Computed values

Calculations on an antimony antisite on the tellurium site in Sb₂Te₃ (antimony telluride) in C2/m (site 4i at 0.43 0 0.14, in the growth that favours it most) with r2SCAN+rVV10 with HSE06 band edges (remark: further charges may be stable) yield a formation energy in the +1 charge state with the Fermi level at the valence band maximum of 0.35 eV, a formation energy in the 0 charge state with the Fermi level at the valence band maximum of 0.78 eV and a formation energy in the -1 charge state with the Fermi level at the valence band maximum of 1.09 eV. With r²SCAN, we obtain for CuAgAu₂ in Pmm2 a plasma energy ħω_p of 7.91 eV, a Fermi velocity vF (rms) of 12.1 ×10⁵ m/s, a ρ0λ product of 9.91 ×10⁻¹⁶ Ω m², a min. plasma freq. of 7.69 eV, a maximum Drude plasma frequency of 8.20 eV and a product of bulk resistivity and mean free path (ρ0λ) along the optimal axis of 9.79 ×10⁻¹⁶ Ω m². Calculations on LaSc₃Ni₈ in P3m1 with r²SCAN yield a formation energy from the elements of -0.38 eV atom⁻¹. Calculations on monoclinic GaAlO₃ in C2/m with r²SCAN yield a computed smallest valence-to-conduction band separation at the same k-point of 4.07 eV. As measured, GaAlO3 (alloy, R-3c) has a band gap of 6.45 eV (film, XPS energy-loss onset).